First-principles data

triclinic C13H6CrO5 [P-1, triclinic]; r²SCAN+rVV10; volume 10.7 Å³/atom
monoclinic Ti8C3N2 (110) surface [C2/m, monoclinic], 5.1 Å thin film; r²SCAN+D3(BJ)-ATM; calculated band gap 0.00 eV
hexagonal palladium monogermanide [P6_3/mmc, hexagonal]; r²SCAN; unscreened plasma energy of free electrons 7.15 eV; least unscreened plasma energy over polarisations 6.74 eV; lowest plasmon 16.66 eV; plasmonic quality −ε1/ε2 at 633 nm 0.65; sunlight absorbed by an opaque piece 31 %
YbAu2 [I4/mmm]; r²SCAN; sizes of spin moments (with spin-orbit coupling, Yb) 0.24 μB
Heusler LaCu2In; r²SCAN; volume 20.1 Å³/atom [experiment: volume 20.14 Å³/atom (diffraction)]
monoclinic NaVTe2 [C2/m, monoclinic]; r²SCAN+rVV10; colour CIELAB (L*) 62; colour CIELAB (a*) -1; colour CIELAB (b*) -3; colour CIELAB (C*) 3
RhPdSn2 [Pmc21]; r²SCAN; width of hyperbolic range 0.00 eV; mean interband ε2 from 800 to 2500 nm 30
orthorhombic titanium orthosilicate [Cmmm, orthorhombic]; GGA-PBEsol; density 4.249 g/cm³; mean distance to the nearest neighbour 1.826 Å; lattice constant a 6.239 Å; lattice constant b 6.294 Å; lattice constant c 2.785 Å; mean distance from the Ti site to its 6 nearest neighbours 1.939 Å
tarbuttite (zinc hydroxide phosphate), electron carriers; r²SCAN with spin–orbit coupling; Seebeck coefficient at 600 K (doping 1e+18 per cm³) -474 μV/K; Seebeck coefficient at 600 K (doping 1e+19 per cm³) -279 μV/K; Seebeck coefficient at 600 K (doping 1e+20 per cm³) -110 μV/K
triclinic Cu3MgV4O14 [P1, triclinic]; r²SCAN; electron mass (at 2° from c) 2.5 m_e; electron mass (at 2° from [1−10]) 3.4 m_e; electron mass (at 18° from [110]) 15 m_e
tetragonal BaOs2P2 [I4/mmm, tetragonal]; r²SCAN; volume 20.2 Å³/atom
orthorhombic Ga6AlAsSb6 [Imm2, orthorhombic], uniaxially strained by +0.5% along [100]; r²SCAN; lowest optical phonon at the zone centre (negative if imaginary) 41.18 cm⁻¹